Calculated properties

Holes in CuInSe2 in P-4m2 was studied in r2SCAN with spin–orbit coupling (remark: The undoped crystal's own electrons and holes change the coefficient by 10 μV/K or more up to 10¹⁹ per cm³ at 300 K, up to 10²⁰ at 600 K and up to 10²⁰ at 900 K, and the second set's often at heavier doping and lower temperature too. Those values, of which some even have their sign reversed, hang on the gap, and on giving electrons and holes the same relaxation time. r2SCAN usually makes a gap too narrow), where its maximum power factor divided by relaxation time at room temperature with a Seebeck coefficient magnitude of at least 100 μV/K equals 13 ×10¹⁰ W/(m K² s).
Within r2SCAN meta-GGA, the iron nickel phosphide Fe3NiP2 in Pmc2_1 is found to have a shear modulus μ of 98 GPa and a Young modulus of 256 GPa.
Within r2SCAN+rVV10, the thallium tantalum tungsten selenide TlTaW2Se6 in P-62m is found to have a ΔHf of -0.7 eV per atom.
C10H11N3O5 in P-1 was studied in r2SCAN+rVV10, where its shortest H–O distance equals 0.96 angstrom, its shortest H–N distance equals 1.03 angstrom, its shortest C–H distance equals 1.08 angstrom, its shortest C–O distance equals 1.21 angstrom, its shortest O–N distance equals 1.23 angstrom and its shortest C–N distance equals 1.35 angstrom.
Na3CmI6 in C2 was studied in r2SCAN+rVV10, where its VB effective density of states at room temperature equals 3.6e+19 cm^-3, its splitting between the top valence band and the next same-spin band equals 0.00 eV and its magnitude of the VBM offset between spin channels equals 0.22 eV.
Within r2SCAN+rVV10 with HSE06 band edges, a Zn vacancy in ordered Cd0.8Zn0.2Se in R3m (at the chemical potential limit most favorable to the defect) is found to have an E_form at the VBM (q = +2) of 1.26 eV, an E_form at the VBM (q = +1) of 2.22 eV, an E_form at the VBM (q = 0) of 1.83 eV, an E_form at the VBM (q = -1) of 2.17 eV and an E_form at the VBM (q = -2) of 3.01 eV.
When C24H18NPS (P-1) at ambient pressure is measured, the volume is 10.67 Å³/atom (293 K, diffraction). Within rVV10, C24H18NPS in P-1 (at 1 GPa) is found to have a volume per atom of 10 A^3/atom.
MgCd3SeTe3 in P3m1 was studied in GGA-PBEsol, where its optical extinction coefficient at a wavelength of 193 nm equals 2.208.
the potassium silver phosphide K2AgP in Cmcm was studied in strained cells' stresses (r2SCAN), where its input longitudinal modulus for the AMSET calculation equals 43 GPa.
Within r2SCAN with HSE06 band edges, a C vacancy in MgB2C2 in Cmce (8f site at (0, 0.08, 0.77), most favorable growth conditions for the defect) (remark: further charges may be stable) is found to have an E_form at the VBM (q = +3) of 1.80 eV, an E_form at the VBM (q = +2) of 1.55 eV, an E_form at the VBM (q = +1) of 2.47 eV and an E_form at the VBM (q = 0) of 3.76 eV.
Sr3Ca2Al9 intermetallic in R-3m was studied in r2SCAN meta-GGA, where its imaginary part of the dielectric constant due to interband transitions at 3 eV equals 13 and its imaginary part of the dielectric constant due to interband transitions at 5 eV equals 4.8.
The Rh 3d core level of ZrRh3B in Pm-3m (reference: rhodium, in space group 225) was studied in r2SCAN meta-GGA, where its binding energy with respect to EF equals 307.56 eV, its chemical shift of the core level equals 0.36 eV, its initial-state contribution to the core-level shift equals 0.04 eV and its final-state contribution to the core-level shift equals 0.32 eV.
zinc titanium nitride in Pna2_1 was studied in HSE06 hybrid DFT, where its computed Eg^dir equals 3.97 eV and its bandgap calculated with spin–orbit coupling (SOC) equals 3.53 eV.
CaAuZn2Sn in I4mm was studied in r2SCAN meta-GGA, where its shear modulus μ equals 15.5 GPa, its Young modulus equals 43.1 GPa, its Poisson's coefficient ν equals 0.39, its density ρ equals 7.53 g/cm3, its bulk modulus equals 65.9 GPa and its A^U equals 0.37.
Within HSE06 hybrid DFT, Ag6BrCl5 in P3m1 is found to have a computed Eg^dir of 2.44 eV and a bandgap calculated with spin–orbit coupling (SOC) of 2.34 eV.
Within r2SCAN meta-GGA, Ca7H12Cl2 in P-6 (at T = 600 K) is found to have a 50% thermal conductivity accumulation frequency of 91 cm⁻¹ and a 90% thermal conductivity accumulation frequency of 165 cm⁻¹.
In experiments on LiFeO2 (disordered rock salt, Fm-3m), the bulk modulus is 152.8 GPa (300 K, synchrotron powder XRD). Within r2SCAN meta-GGA, gamma-lithium iron(III) oxide is found to have a bulk modulus K of 139 GPa.
Within r2SCAN meta-GGA, La4RuPd intermetallic in C2/c is found to have a ħω_p of 2.75 eV, an rms electron group velocity at EF of 2.90 ×10⁵ m/s, a figure of merit ρ0λ of 20.0 ×10⁻¹⁶ Ω m², a smallest principal plasma frequency of 2.21 eV, a maximum plasma energy ħω_p of 3.11 eV and a ρλ product along the best axis of 15.9 ×10⁻¹⁶ Ω m².
Ca3Al3Sn2NbO14 in P321 was studied in revTPSS, where its computed direct band gap equals 3.028 eV.
Within GGA-PBEsol, SrRu2O6 in P-31m (+0.8% biaxial strain in the (10-10) plane) is found to have a volume per atom of 14 A^3/atom.
hexagonal zinc telluride in P6_3mc was studied in r2SCAN and r2SCAN+rVV10, where its largest component of the Pockels tensor equals 4.16 pm/V, its max. electro-optic FOM (n³r) equals 89.8 pm/V and its largest n³r divided by the dielectric constant along the field equals 8.73 pm/V.
Sc6Sb2As3Te in C2/m was studied in r2SCAN meta-GGA, where its total DOS at the Fermi energy calculated with SOC equals 0.24 per eV per atom.
Within r2SCAN shifted to the HSE06 gap, the strontium lead oxide Sr4PbO6 in R-3c is found to have a static refractive index n(0) of 1.95, a clamped-ion dielectric permittivity ε(∞) of 3.78, an index of refraction at 589 nm of 2.00, a Δn(λ → ∞) of 0.017, a birefringence at a wavelength of 589 nm of 0.014 and an Abbe number of 24.
Within r2SCAN meta-GGA, Na2ZnPbSn4 intermetallic in P1 is found to have a shear modulus μ of 19 GPa and a Young modulus of 49 GPa.
Within r2SCAN meta-GGA, MnRhPdAl intermetallic in I-4m2 is found to have a bulk modulus K of 178 GPa.
the gallium aluminum phosphide GaAl2P3 in P3m1 was studied in GFN1-xTB (tight binding), where its volume per atom equals 22 A^3/atom.
In the lab, unstrained MnPt3 (Pm-3m) shows a volume of 14.80 Å³/atom (diffraction). Cu3Au-type MnPt3 ((111) biaxial strain, ε = -1%) was studied in r2SCAN meta-GGA, where its volume per atom equals 15 A^3/atom.
MnCo2Sn4 intermetallic in R-3m was studied in HSE06 hybrid DFT, where its ΔHf equals 0.5 eV per atom.
Within PET-OMat-S (machine-learned potential), the hafnium nickel silicide HfNi3Si4 in Pm ((010) biaxial strain, ε = -3%) is found to have a volume per atom of 14 A^3/atom.
A S dopant on an O site in kappa-alumina (at (0.02, 0.82, 0.13), Wyckoff 4a) was studied in DD-RSH-CAM (remark: further charges may be stable), where its (+4/+2) defect level above the top of the valence band equals 2.51 eV, its (+4/+2) defect level below the bottom of the conduction band equals 6.57 eV, its (+2/0) defect level above the top of the valence band equals 3.01 eV and its (+2/0) defect level below the bottom of the conduction band equals 6.07 eV.
Within r2SCAN with spin–orbit coupling, hole carriers in spinel cadmium thioaluminate in Fd-3m is found to have a thermopower S with 1e+18 carriers/cm³ at room temperature of 690 uV/K, a thermopower S with 1e+19 carriers/cm³ at room temperature of 491 uV/K, a thermopower S with 1e+20 carriers/cm³ at room temperature of 295 uV/K and a thermopower S with 1e+21 carriers/cm³ at room temperature of 112 uV/K.
the P-3m1 Sc2C(0001)/P6_3/mmc Ti3AlC2(0001) interface was studied in r2SCAN+rVV10, where its ideal work of separation (W_sep) equals 2.92 J/m², its shortest interatomic distance across the interface equals 3.01 angstrom and its ΔΦ (film relative to the substrate) equals -0.871 eV.